Computed values

compound & space group & system & functional & remark & result & experiment \\
\hline
CdHg3STe3 & No. 38 & - & PET-MAD-S 1.6+D3(BJ) (machine-learned potential) & - & formation enthalpy -0.29 eV per atom & - \\
PtZnGe & F-43m & - & r2SCAN & - & rigidity modulus 16.3 GPa; E-modulus 47.1 GPa; Poisson coefficient 0.44; density 10.7 g/cm³; bulk modulus B 133 GPa; A^U 0.73 & - \\
layered perovskite NaLaTiO4 & - & (001) facet, terminated by Na over O & r2SCAN & - & out-of-plane displacement of outer sodium atoms (positive away from the slab centre) -0.08 Å & - \\
PdNiGe2 & P21/m & - & HISS & - & N(E) within ~0.2 eV of E_F 0.253 states/eV per atom & - \\
Th5Ge4As & I4/m & - & r2SCAN & - & unscreened intraband plasma energy 2.81 eV; first (lowest) plasmon energy 11.51 eV; solar-weighted absorptance of an optically thick sample 56 %; T_vis of a 10 nm film 33 %; hyperbolic bandwidth 0.00 eV; mean imaginary dielectric constant ε₂ due to interband transitions at wavelengths of 800 to 2500 nm 14 & - \\
Ag8In & No. 139 & (301) facet, terminated by Ag8In over Ag8In & r2SCAN & - & out-of-plane displacement of outer silver atoms (positive away from the slab centre) -0.05 Å; out-of-plane displacement of outer indium atoms (positive away from the slab centre) 0.21 Å & - \\
MgAuSb & No. 216 & ε_biax = -2% in the (001) plane & PET-OMAD-S (machine-learned potential) & - & total energy per atom referenced to zero strain 3.970 meV/atom; average in-plane stress (tensile positive) -1.456 GPa & - \\
Y2HfRh5B2 & No. 127 & - & r2SCAN & - & computed VBM–CBM gap 0.00 eV & - \\
a-(Al2O3)0.476(SiO2)0.413(K2O)0.111 & - & - & r²SCAN with HSE06's shift & a learned potential made the glass & computed optical band gap (Tauc) 5.730 eV; n(633 nm) 1.553 & - \\
C7H17NaO10 & No. 4 & - & r²SCAN+rVV10 & - & m_h* at 20° from [101] 20 m_0; hole effective mass along [010] 35 m_0; m_h* at 10° from [10−1] 48 m_0 & - \\
Fe2MnGa & No. 123 & (001) facet, terminated by MnGa over 2 Fe and, on the other side, terminated by 2 Fe over MnGa & r2SCAN & - & γ_avg 2.00 J m-2; average tensile surface stress (τ_11 + τ_22)/2 1.2 N/m & - \\
ScO & No. 176 & - & r2SCAN & - & reflectivity (450 nm) 24 %; reflectivity (550 nm) 29 %; reflectivity (633 nm) 32 %; reflectivity (650 nm) 34 % & - \\
NbCrMnAl & F-43m & - & r2SCAN & - & second-order elastic constant C11 297 GPa; second-order elastic constant C12 115 GPa; second-order elastic constant C44 121 GPa & - \\
Nb15MoO40F & No. 5 & (10-1) facet, terminated by O over Nb (out of NbO), O, O (out of NbO), Nb (out of NbO), O, O (out of NbO), O, Nb (out of NbO), O, O (out of NbO), O and Nb, from the bulk band edges & r2SCAN & - & VBM depth below vacuum 6.63 eV & - \\
Ca3Al2O6 & R3 & - & PBE0 & - & static dielectric constant 11.9 & Ca3Al2O6 (Pa-3): static permittivity 14.5 (ceramic, microwave frequency, sintered at 1425 C) \\
Cu2Au3Zn4 & No. 12 & - & r2SCAN & - & average Cu Bader charge 0.15 e; average Au Bader charge -0.68 e; average Zn Bader charge 0.44 e & - \\
Sr3Mg2Cu2P4 & No. 164 & at T = 600 K & r2SCAN & - & phononic part of the thermal conductivity for heat flow along the crystallographic a axis 2.3 W/mK; lattice thermal conductivity along [010] 2.3 W/mK; lattice thermal conductivity along [001] 1.6 W/mK & - \\
Li2HgZnF8 & C2/m & - & r2SCAN & - & D(E_F) with spin-orbit interaction 0.25 per eV per atom & - \\
Sr10Ca & No. 12 & - & r2SCAN & - & bulk modulus B 12.1 GPa & - \\
K2S2O6 & No. 150 & - & r2SCAN & has imaginary modes; without LO-TO splitting & highest phonon wavenumber at q = 0 (without LO–TO splitting) 1270 cm^-1 & - \\
orthorhombic DyFeO3 & - & - & revPBE+D3 & - & unit-cell parameter a 5.635 Å; b 7.595 Å; lattice parameter c 5.255 Å & a = 5.304, b = 5.598, c = 7.624 Å (orthorhombic perovskite, powder, 300 K, Pbnm setting, x-ray diffraction, on the paper's own axes) \\
Nb14WPt & Cmmm & neutral Nb vacancy (site 3 of 6), 32-atom cell, from the pure elements & N12 & doubtful: it includes the strain energy of another functional's geometry & ΔE_f 3.55 eV & - \\
aragonite-type AmBO3 & - & - & r2SCAN & - & net magnetic moment μ 0.00 Bohr magnetons per atom & - \\
Heusler Ni2HfGa & - & - & r2SCAN & - & F_vib(50 K) 26 meV/atom; F_vib(100 K) 22 meV/atom; F_vib(200 K) 0.0 meV/atom; F_vib(298 K) -32 meV/atom; F_vib(600 K) -176 meV/atom; F_vib(1000 K) -426 meV/atom & - \\
Y2FePuO8 & No. 65 & - & r²SCAN+U & - & shortest Fe–O distance 1.89 Å; shortest Pu–O distance 1.97 Å; shortest Y–O distance 2.19 Å & - \\
Ir2TaGa & No. 139 & - & r2SCAN & - & second-order elastic constant C11 354 GPa; second-order elastic constant C12 263 GPa; second-order elastic constant C13 198 GPa; second-order elastic constant C33 476 GPa; second-order elastic constant C44 86.6 GPa; second-order elastic constant C66 203 GPa & - \\
BiGa3(BO3)4 & R32 & at 600 K & r2SCAN & - & κ_L along a in a single 100 nm grain 2.9 W/mK; lattice thermal conductivity along the b axis within a single 100 nm grain 2.9 W/mK; lattice thermal conductivity κ_L of an individual 100 nm crystallite along the c axis 2.8 W/mK & - \\
MgGeP2 & I-42d & Ag substituting for Mg, 1 in 10 & HSE06 & doubtful: it includes the strain energy of another functional's geometry & energy of substitution 2.31 eV & - \\
hexagonal YInO3 & No. 185 & - & r2SCAN & without LO-TO splitting & highest phonon wavenumber at q = 0 (without LO–TO splitting) 640 cm^-1 & highest zone-centre phonon 611 cm⁻¹ (powder, 295 K, Raman) \\
Ti2NbZn & No. 139 & - & PET-OMat-S (machine-learned potential) & - & V/N 16.6 Å^3/atom & - \\
Na2AgPaSe4 & No. 10 & - & r²SCAN+rVV10 & - & average Na Bader charge 0.85 e; average Ag Bader charge 0.41 e; average Pa Bader charge 2.17 e; average Se Bader charge -1.07 e & - \\
NiAs-type VTe & - & - & r2SCAN & - & V/N 22.9 Å^3/atom & volume 20.61 Å³/atom (diffraction) \\